Simulation summary

Si/Si0.875Ge0.125 on Ge(001) by HSE06 + spin-orbit coupling → barrier height for electrons going from Si to Si0.875Ge0.125 0.097 eV, barrier height for holes going from Si to Si0.875Ge0.125 -0.072 eV, calculated E_g(Si) 0.469 eV, calculated E_g(Si0.875Ge0.125) 0.494 eV
MoVNbLiB6 [No. 62] by DFT-r2SCAN → G 202 GPa, tensile modulus 478 GPa
Sr6YAlB6O18 [No. 148], Mg_Y by r2SCAN with HSE06 band edges (remark: further charges may be stable) → ZPL position for electron capture by a center of charge 0 5.19 eV, Franck–Condon shift for electron capture at charge 0 1.37 eV, mean phonon energy of the q → q − 1 electron-capture transition with q = 0 81 meV, lower bound to the Huang-Rhys S factor for electron capture at a centre in charge state 0 16.9, classical NMP barrier (e⁻ capture, initial charge state 0) 2.66 eV, E_em (radiative e⁻ capture, initial charge 0) 3.82 eV
(100)-oriented LaCs3Br6 surface [No. 15], outermost layer 0.5 Cs (out of 2 Cs), subsurface 3 Br, Cs, La, Cs, 3 Br, 2 Cs and 2 Br, from the bulk band edges by DFT-HSE06 → E_vac − E_VBM 5.69 eV
La2SbTe [No. 12] by DFT-PBEsol → V/N 33.1 Å³/atom
Mg3CdHg2Te6 [C2/m] by DFT-HSE06 → min. optical phonon freq. at Γ (imag. as negative) 30.44 cm-1
V2ThSi2C [No. 123] by DFT-r2SCAN → heat of formation -0.71 eV atom⁻¹
hexagonal lutetium sesquioxide by DFT-r2SCAN → average second-order on-site IFC of Lu atoms 260 N/m, average second-order on-site IFC of O atoms 186 N/m
RuLaAsO [No. 129], 99Ru Mössbauer spectrum by DFT-r2SCAN → isomeric shift of ruthenium referred to Ru metal -0.49 mm/s, nuclear quadrupole coupling constant of ruthenium 0.34 mm/s, electric field gradient V_zz at Ru 4.36 ×10²¹ V/m², quadrupole asymmetry parameter for ruthenium 0.00
InGeSbI6 [No. 149] by DFT-PBEsol (remark: doubtful) → ε_∞ (isotropic average) 8.091, mean long-wavelength refractive index 2.844
TiMn3Na4Se8 [No. 166] by DFT-r2SCAN → magnetic moment on the manganese atom 4.11 μ_B, magnetic moment on the titanium atom 0.36 μ_B
AlInSb2 [No. 122], Sb_i by DFT-HSE06 (remark: further charges may be stable) → charge-state transition level (+3/+1) referenced to the VBM 0.18 eV, charge-state transition level (+3/+1) under the CBM 1.15 eV, charge-state transition level (+1/0) referenced to the VBM 0.47 eV, charge-state transition level (+1/0) under the CBM 0.85 eV, charge-state transition level (0/−1) referenced to the VBM 0.90 eV, charge-state transition level (0/−1) under the CBM 0.43 eV
SnCa3Sr3S8 [No. 166], holes by r2SCAN + spin-orbit coupling → thermopower S with 1e+18 carriers/cm³ at 900 K 750 μV K⁻¹, thermopower S with 1e+19 carriers/cm³ at 900 K 553 μV K⁻¹, thermopower S with 1e+20 carriers/cm³ at 900 K 357 μV K⁻¹, thermopower S with 1e+21 carriers/cm³ at 900 K 174 μV K⁻¹
Ga6CuCa2 [No. 164] by DFT-r2SCAN → imaginary dielectric function ε_2 (interband only) at 3 eV 13, imaginary dielectric function ε_2 (interband only) at 5 eV 5.3
Pb3Cs4F10 [No. 139] by DFT-r2SCAN → density 5.59 g/cc, energy relative to the most stable decomposition products 8 meV/atom, cohesive energy (E_coh) 3.87 eV atom⁻¹
beryllium [No. 194] by PBE+D3 → aggregate shear modulus 174 GPa, E_iso 365 GPa, Poisson coefficient ν in the isotropic approximation 0.0458, elastic stiffness c11 344 GPa, elastic stiffness c12 32.8 GPa, elastic stiffness c13 7.3 GPa; vs measured: shear modulus = 150 GPa (polycrystal), Young's modulus = 290 GPa (hcp), Poisson's ratio = 0.05 (isotropic), C11 = 292.3 GPa (hcp, single crystal, 298 K), C12 = 26.7 GPa (hcp, single crystal), C13 = 14 GPa (single crystal, 300 K)
wurtzite gallium mononitride [No. 186], Sc_Ga-C_Ga associate by DFT-HSE06 → E_bind ((C_Ga–Sc_Ga)[+2] from C_Ga[+2] + Sc_Ga[0], positive if bound) 0.64 eV, E_bind ((C_Ga–Sc_Ga)[+1] from C_Ga[+1] + Sc_Ga[0], positive if bound) 0.38 eV, E_bind ((C_Ga–Sc_Ga)[0] from C_Ga[+1] + Sc_Ga[0] + e⁻, positive if bound) 0.45 eV
CdBa2Br6 [No. 14] by DFT-HSE06 → calculated bandgap energy 4.65 eV
Pt5NiMg6 [No. 65] by DFT-r2SCAN → imaginary dielectric function ε_2 (interband only) at 3 eV 9.4, imaginary dielectric function ε_2 (interband only) at 5 eV 4.9
Tl2ZnBr3Cl [P21/m] by r2SCAN+rVV10 → calculated smallest direct band-gap energy E_g,dir 3.76 eV, calculated E_gap with SO coupling 3.27 eV
(101)-oriented Zn2MnBa2As2O2 surface [No. 139], outermost layer half a plane of MnO, subsurface As by DFT-r2SCAN → isotropic surface stress f (tensile positive) 1.0 N/m
RuIn3Na4O8 [No. 166] by DFT-r2SCAN → formation energy relative to the convex hull 37 meV/atom, cohesive energy (E_coh) 4.25 eV atom⁻¹, density 5.75 g/cc
Zn2Au7Ag [No. 139] by DFT-r2SCAN → quadrupole asymmetry parameter for silver 0.00, electric field gradient V_zz at Zn -3.93 ×10²¹ V/m², quadrupole asymmetry parameter for zinc 0.00, magnitude of the Zn quadrupole coupling constant 11.6 MHz, highest NQR transition frequency for Zn 3.48 MHz
PtSrBaGe [No. 160] by r2SCAN+rVV10 → resistivity × MFP, worst axis 289 ×10⁻¹⁶ Ω m²
Ni5Mo [No. 65], under an applied pressure of 2 GPa by DFT-PBEsol (remark: without LO-TO splitting) → highest-frequency Γ mode without LO–TO splitting 279 cm-1
La6Rh2IrTe3 [C2/m] by r2SCAN+rVV10 → lightness (L*) 69, a* value 1, b* coordinate in CIELAB colour space -6, CIE 1976 a,b chroma 6
Au2SnTe3 [C2/m] by r2SCAN+rVV10 → resistivity × MFP, worst axis 79.5 ×10⁻¹⁶ Ω m²
ZnCd2Hg2Se5 [No. 119], electrons by r2SCAN + spin-orbit coupling (remark: The undoped crystal's own electrons and holes change the coefficient by 10 μV/K or more up to 10¹⁸ per cm³ at 600 K and up to 10¹⁸ at 900 K, and the second set's often at heavier doping and lower temperature too. Those values hang on the gap, and on giving electrons and holes the same relaxation time. r2SCAN usually makes a gap too narrow. HSE06 gives these bands a gap of 0.68 eV) → thermopower S with 1e+18 carriers/cm³ at 900 K -144 μV K⁻¹, thermopower S with 1e+19 carriers/cm³ at 900 K -125 μV K⁻¹
Bi2MoO6 [Cmce] by r2SCAN + spin-orbit coupling (remark: The undoped crystal's own electrons and holes change the coefficient by 10 μV/K or more up to 10¹⁹ per cm³ at 600 K and up to 10²⁰ at 900 K, and the second set's often at heavier doping and lower temperature too. Those values, of which some even have their sign reversed, hang on the gap, and on giving electrons and holes the same relaxation time. r2SCAN usually makes a gap too narrow) → intrinsic c-axis thermopower at 300 K -592 μV K⁻¹, intrinsic c-axis thermopower at 600 K -318 μV K⁻¹, intrinsic c-axis thermopower at 900 K -218 μV K⁻¹
ZrNbSe4 [P2/m] by r2SCAN+D3(BJ) → min. optical phonon freq. at Γ (imag. as negative) 88.99 cm-1
amorphous Ge25Ga20As6Se49 by r2SCAN+rVV10 (remark: a learned potential made the glass; its conductivities tend to be high) → Cahill-Pohl lower limit to the thermal conductivity at 300 K 0.39 W m⁻¹ K⁻¹, glass-limit thermal conductivity from Cahill's formula for T ≫ Θ_D 0.41 W m⁻¹ K⁻¹, longitudinal sound velocity 3.03 km s⁻¹, shear wave velocity 1.69 km s⁻¹
GaMoB4 [No. 191] by rSCAN → calculated bandgap energy 0.00 eV